DFT results

When Rb2SmInI6 [R3] is calculated with r²SCAN+rVV10, the ΔEf is -1.42 eV/atom.

We ran optB88-vdW on rock-salt sodium iodide and found that its ΔEf is -1.36 eV/atom. In experiments on it, the formation enthalpy is -287.7 kJ/mol (compiled standard enthalpy).

We ran DFT-LDA on CuNiO6 [R-3, #148] (remark: doubtful: it includes the strain energy of another functional's geometry) and found that its ΔEf is -0.11 eV/atom.

We ran r²SCAN+rVV10 on MgSnAs2 [Pna21] and found that its ΔEf is -0.40 eV/atom.

When Rb6ZnTe4 [P63mc] is calculated with r²SCAN+rVV10, the ΔEf is -1.13 eV/atom.

When PtSnHfTe6 [Cm, #8] is calculated with r2SCAN meta-GGA, the ΔEf is -0.48 eV/atom.

When La3Rh7P2 [Cmmm] is calculated with r2SCAN meta-GGA, the ΔEf is -0.99 eV/atom.

We ran r²SCAN+rVV10 on LiNaKBr3 [P21/m, #11] and found that its ΔEf is -1.80 eV/atom.

When NbZnF6 [Pnma, #62] is calculated with r²SCAN+rVV10, the ΔEf is -3.02 eV/atom.

We ran r²SCAN+rVV10 on BiTeSe4 [P2/m, #10] and found that its ΔEf is -0.09 eV/atom.

We ran RPA@r²SCAN on cubic monocalcium silicate perovskite and found that its ΔEf is -3.12 eV/atom. In the lab, CaSiO3 (wollastonite, P-1) shows a formation enthalpy of -1630 kJ/mol (298 K, derived from reaction equilibria, phase equilibrium experiments).

When Sn2Ti5HfO [Cm, #8] is calculated with DFT (PBEsol), the ΔEf is -0.92 eV/atom.

We ran r²SCAN+rVV10 on Eu2CaI6 [P-31m, #162] and found that its ΔEf is -1.81 eV/atom.

When Al3In3As5Sb [P3m1, #156] is calculated with DFT-LDA (remark: doubtful: it includes the strain energy of another functional's geometry), the ΔEf is -0.26 eV/atom.

We ran r2SCAN meta-GGA on Al4FeY [P21/m, #11] and found that its ΔEf is -0.34 eV/atom.

We ran r2SCAN meta-GGA on Ti4VC5 [I4/m] and found that its ΔEf is -0.89 eV/atom.